DFT results

F5 Li1 Tl4 (P-1, triclinic) / HSE06 / calculated band gap: 3.42 eV
Co3 Fe3 Ga2 (Pmmm, orthorhombic) / r2SCAN / Fe 3d partial density of states at the Fermi level per eV per Fe atom: 0.33 / Co 3d partial density of states at the Fermi level per eV per Co atom: 0.36 / Ga 4s partial density of states at the Fermi level per eV per Ga atom: 0.046 / Ga 4p partial density of states at the Fermi level per eV per Ga atom: 0.18
Ca1 Ge1 O6 Pt1 (P-31c, trigonal), T/K = 300 / r2SCAN / 50% thermal conductivity accumulation frequency: 80 cm-1 / 90% thermal conductivity accumulation frequency: 145 cm-1
O3 Te1 (P6<sub>3</sub>22, hexagonal) / PBEsol / atomic volume: 11.1 Å3/atom; vs experimental value: O3 Te1 (R-3c): volume 11.35 Å³/atom (diffraction)
Ag2MgSnS4 (I-4) / r2SCAN / formation energy per atom: -0.67 eV/atom
Fe1 Ir4 Zn2 Zr1 (P4/mmm, tetragonal) / r2SCAN / ħω_p: 3.57 eV / rms electron group velocity at E<sub>F</sub>: 6.02 ×10⁵ m/s / bulk resistivity × electron mean free path: 23.9 ×10⁻¹⁶ Ω m² / minimum plasma energy ħω_p: 3.40 eV / ω<sub>p</sub>,max: 3.66 eV / ρ × λ (best axis): 23.1 ×10⁻¹⁶ Ω m²
Ni3 S4 V1 (P-43m, cubic) / r2SCAN / density of states at the Fermi level: 0.30 per eV per atom
C1 Dy2 O5 (Cmcm, orthorhombic) / r2SCAN / crystal density: 7.19 g/cm³ / formation energy with respect to competing phases: -31 meV/atom
Cu2Au7Al2 (C2/m) / r2SCAN / atomic volume: 16.9 Å3/atom
Pd8 W1 (I4/mmm, tetragonal) / r2SCAN / formation energy per atom: -0.11 eV/atom
NaPuF5 (P-1) / r2SCAN+U / magnetic polarization J: 0.48 T
F10 Nb1 P1 (P-1, triclinic) / r2SCAN+rVV10 / elastic constant C<sub>24</sub>: -0.6 GPa / elastic constant C<sub>25</sub>: 0.9 GPa / elastic constant C<sub>26</sub>: 0.4 GPa / elastic constant C<sub>34</sub>: 0.4 GPa / elastic constant C<sub>35</sub>: -0.1 GPa / elastic constant C<sub>36</sub>: -0.3 GPa